DFT results

MoWTeSe$_{3}$ [#31] by r²SCAN+rVV10 → formation energy -0.55 eV/atom
La$_{3}$YO [#221] by r²SCAN+D3(BJ)-ATM → formation energy -1.25 eV/atom
AlCuPdBa [#160] by LDA → formation energy -0.39 eV/atom
V$_{6}$GeAs [#200] by r²SCAN → formation energy -0.47 eV/atom
chalcopyrite GaCuSe$_{2}$ [#122] by HSE06 → formation energy -0.64 eV/atom; vs lab value: formation enthalpy -316.6 kJ/mol, or -0.8203 eV/atom
NiNbAs [#62] by r²SCAN → formation energy -0.59 eV/atom
NbTaSe$_{5}$ [#6] by MACE-MPA-0 (machine-learned potential) → formation energy -0.44 eV/atom
Li3SbTe4 [Cmmm] by PET-MAD-S 1.6 (machine-learned potential) → formation energy -0.60 eV/atom
NpNa$_{4}$O$_{5}$ [#87] by r²SCAN → formation energy -2.44 eV/atom; vs lab value: formation enthalpy -2.4 eV/atom (298.15 K, solution calorimetry)
V$_{3}$S$_{2}$Te$_{4}$ [#156], spin-polarized, FM by r²SCAN+rVV10 (remark: doubtful: it includes the strain energy of another functional's geometry) → formation energy -0.55 eV/atom
MgZn4Se2Te3 [R3m] by r²SCAN → formation energy -0.73 eV/atom
Ni$_{2}$PtFe$_{6}$ [#12] by PET-OMat-S (machine-learned potential) → formation energy -0.03 eV/atom
ThNa$_{2}$Sb$_{2}$ [#164] by HSE06 → formation energy -0.77 eV/atom
ZnMg$_{3}$Cu$_{4}$Ag [#42] by r²SCAN+SOC (remark: doubtful: it includes the strain energy of another functional's geometry) → formation energy -0.02 eV/atom
Ir$_{2}$SnO$_{6}$ [#65] by r²SCAN+rVV10 → formation energy -1.26 eV/atom
Fr2PI3Br2 [Cm] by HSE06 → formation energy -1.02 eV/atom
AlLiSi$_{2}$O$_{6}$ [#21] by GGA-PBEsol → formation energy -2.88 eV/atom; vs lab value: Li2Al2Si4O12 (phase not stated): formation enthalpy -6036.7 kJ/mol, or -3.1283 eV/atom (298 K)
In$_{2}$Zn$_{2}$S$_{5}$ [#160] by HSE06+D3 → formation energy -0.75 eV/atom
NiCoMoS4 [Pmmn] by r²SCAN+rVV10 → formation energy -0.67 eV/atom
GdLiSe$_{2}$ [#166] by r²SCAN → formation energy -1.92 eV/atom
SnSi$_{5}$N$_{8}$ [#6] by r²SCAN → formation energy -0.94 eV/atom
orthorhombic CaGeO$_{3}$ perovskite by r²SCAN → formation energy -2.47 eV/atom; vs lab value: CaGeO3 (P-1): formation enthalpy -2.66 eV/atom (298 K, thermochemical tables)
C14 Laves phase ScTc2 [P63/mmc] by r²SCAN → formation energy -0.33 eV/atom
RhLiH$_{3}$ [#221] by r²SCAN → formation energy -0.37 eV/atom
MoRu5Ga4 [P4/mmm] by r²SCAN → formation energy -0.28 eV/atom
CdSn$_{0.25}$Ge$_{0.75}$As$_{2}$ [#122], random substitutional alloy by r²SCAN+rVV10 → formation energy -0.14 eV/atom
KNaSe [P4/nmm] by MACE-MPA-0 (machine-learned potential) → formation energy -1.12 eV/atom
GaAl2BAs4 [Pmm2] by r²SCAN+rVV10 → formation energy -0.31 eV/atom
SnZn$_{2}$GeP$_{4}$ [#5], C2 configuration by r²SCAN → formation energy -0.27 eV/atom
Zn$_{3}$CuNb$_{2}$ [#194] by r²SCAN → formation energy -0.16 eV/atom
NiK$_{2}$P$_{2}$ [#63] by r²SCAN → formation energy -0.58 eV/atom
InTbBa$_{2}$Se$_{5}$ [#36] by r²SCAN+rVV10 → formation energy -1.94 eV/atom